Compound	Space group	System	Method	Volume [Å³/atom]	measured
Cd2AsN3	Cmc2_1, orthorhombic	-	MACE-MPA-0 (machine-learned potential)	15	-
CoIr3Ga4	Im-3m, cubic	-	r²SCAN	14	-
Sr3Bi2S4Te2	R-3m, rhombohedral	-	rVV10	30	-
NH4CuF3	Fdd2, orthorhombic	-	r²SCAN+rVV10	9	-
Zr2AgIn	Cmmm, orthorhombic	-	LDA	20	-
aurostibite (AuSb2)	-	-	r²SCAN+rVV10	25	volume 24.60 Å³/atom (diffraction)
SnTe3	P4/nmm, tetragonal	-	OFR2	31	-
BaIrGa6	P4/mmm	-	PBEsol	20	-
SrMnO4	I4_1/a, tetragonal	-	r²SCAN	14	-
Be5Ge2N6	P21212	-	HSE06	8	-
hexagonal FeGe	P6/mmm	-	MACE-MPA-0 (machine-learned potential)	14	FeGe (P213): volume 12.89 Å³/atom (diffraction)
α-SnS	-	ε_[010] = -1.5%, uniaxial	r²SCAN	26	unstrained SnS (Pnma): volume 24.19 Å³/atom (diffraction)
CdPbAsP	P-4	2 + 2 superlattice	PBEsol	28	-
Y2Pd4ZnGe3	P-4m2, tetragonal	-	r²SCAN	18	-
Ta2MoO6	C2/m, monoclinic	-	PET-OMat-S (machine-learned potential)	12	-
MgCd3S3Se	Cm, monoclinic	-	PBEsol	25	-